Simulation summary

compound & symmetry & system & measured & functional & bulk modulus [GPa] \\
\hline
Cd$_{3}$Sb$_{2}$ & P$\bar{1}$ & - & - & r2SCAN+rVV10 & 35 \\
MoPt$_{2}$ & Immm & - & - & PBEsol & 308 \\
HfTiNi$_{2}$Sn$_{2}$ & P$\bar{4}$m2 & - & - & PET-OMAD-S (machine-learned potential) & 127 \\
B$_{4}$P$_{3}$N & P$\bar{4}$3m & - & - & PBEsol & 196 \\
NiAg & I4$_{1}$/amd & - & - & EAM (force field) & 127 \\
YbHCl & P4/nmm & - & - & r2SCAN & 49 \\
α-Ga$_{2}$O$_{3}$ & R$\bar{3}$c & - & bulk modulus 220 GPa (powder, synchrotron X-ray diffraction in a diamond-anvil cell) & PET-OMAD-S (machine-learned potential) & 211 \\
K2AgAuO4 & Immm & - & - & r2SCAN & 36 \\
NiSi(BO3)2 & R-3 & - & - & r2SCAN+U & 206 \\
zinc-blende ZnSe & F$\bar{4}$3m & +2% uniaxial strain parallel to [111] & unstrained ZnSe (zincblende, F-43m): bulk modulus 62.4 GPa & PBEsol & 63 \\
NbP & P$\bar{6}$m2 & - & NbP (I41md): bulk modulus 207 GPa (synchrotron XRD in a diamond anvil cell) & PET-OMAD-S (machine-learned potential) & 175 \\
rock-salt LaS & Fm$\bar{3}$m & - & bulk modulus 89 GPa (powder, synchrotron X-ray diffraction in a diamond anvil cell) & PBE & 82 \\
TaNbWC$_{3}$ & I4mm & - & - & PET-OMAD-S (machine-learned potential) & 311 \\
Y2Pt2In & P4/mbm & - & - & r2SCAN & 107 \\
CsK3F4 & Pm-3m & - & - & PBEsol & 30 \\
B2 MgAg & - & - & bulk modulus 68.6 GPa (beta', single crystal, 77 K, from single-crystal elastic constants) & PBE & 64 \\